Simulation summary

Formula; Space group; System; Theory; Remark; Result; measured
Ba₇AgGa₅Se₁₅; P31c; -; r²SCAN+rVV10; -; "average Bader charge of Ag 0.27 e; average Bader charge of Ba 1.48 e; average Bader charge of Ga 1.04 e; average Bader charge of Se -1.05 e"; -
C₁₃H₃₂Br₂N₂O₂; P1; -; r²SCAN+rVV10; -; "electron effective mass me* at 10° to [111] 0.73 m0; conduction-band effective mass at 15° to the b direction 0.80 m0; electron effective mass me* at 22° to [111̄] 0.87 m0"; -
Cs₆CaF₈; R3̄; -; HSE; -; theoretical bandgap 7.3 eV; -
La₂Cu₂Al₃; C2/m; -; r²SCAN; metallic, and in good metals electrons carry most of the heat; "bulk-to-shear modulus ratio 1.89; longitudinal sound velocity 4.86 km s⁻¹; transverse acoustic velocity 2.71 km s⁻¹; average sound velocity 3.01 km s⁻¹; Debye temperature (ΘD) 327 K; minimal lattice thermal conductivity (k_min) 0.76 W/m-K"; -
BN; P6̄m2; P = 4.5 GPa; HSE12; -; theoretical bandgap 6.0 eV; BN (P-6m2) at ambient pressure: optical gap 6.04 eV (deep-UV cryogenic micro-photoluminescence of the exciton)
double perovskite Ba₂ScNbO₆; -; -; r²SCAN; -; "vibrational Helmholtz free energy at 50 K 56 meV/atom; vibrational Helmholtz free energy at 100 K 54 meV/atom; vibrational Helmholtz free energy at 200 K 42 meV/atom; vibrational Helmholtz free energy at 298 K 22 meV/atom; vibrational Helmholtz free energy at 600 K -77 meV/atom; vibrational Helmholtz free energy at 1000 K -265 meV/atom"; -
NaHTe; P21/m; -; BEEF-vdW; -; K0 15 GPa; -
Mg₃Rh₂PtZn₃; P6̄2m; -; r²SCAN; -; "imaginary part of the interband dielectric function at 0.5 eV 56; imaginary part of the interband dielectric function at 0.75 eV 45; imaginary part of the interband dielectric function at 1 eV 39; imaginary part of the interband dielectric function at 1.25 eV 22; imaginary part of the interband dielectric function at 1.5 eV 17; imaginary part of the interband dielectric function at 2 eV 14"; -
hauerite (MnS₂); -; -; rev-vdW-DF2; -; magnetic moment per atom 0.3 μB per atom; -
AsP₃; Cm; -; r²SCAN+rVV10; without LO-TO splitting; highest phonon wavenumber at q = 0 (without LO–TO splitting) 501 cm⁻¹; -
melt-quenched amorphous Mg₀.₅₄Al₀.₃₆Si₀.₁O₁.₂₈; -; -; r²SCAN; a learned potential made the glass; E_form -2.954 eV per atom; -
K₂Np₂HfSe₆; C2/m; -; r²SCAN+rVV10; -; "distance to the convex hull 21 meV/atom; cohesive energy per atom 4.86 eV per atom; crystallographic density Dx 5.91 g/cc; formation energy per atom including spin-orbit coupling -1.679 eV per atom"; -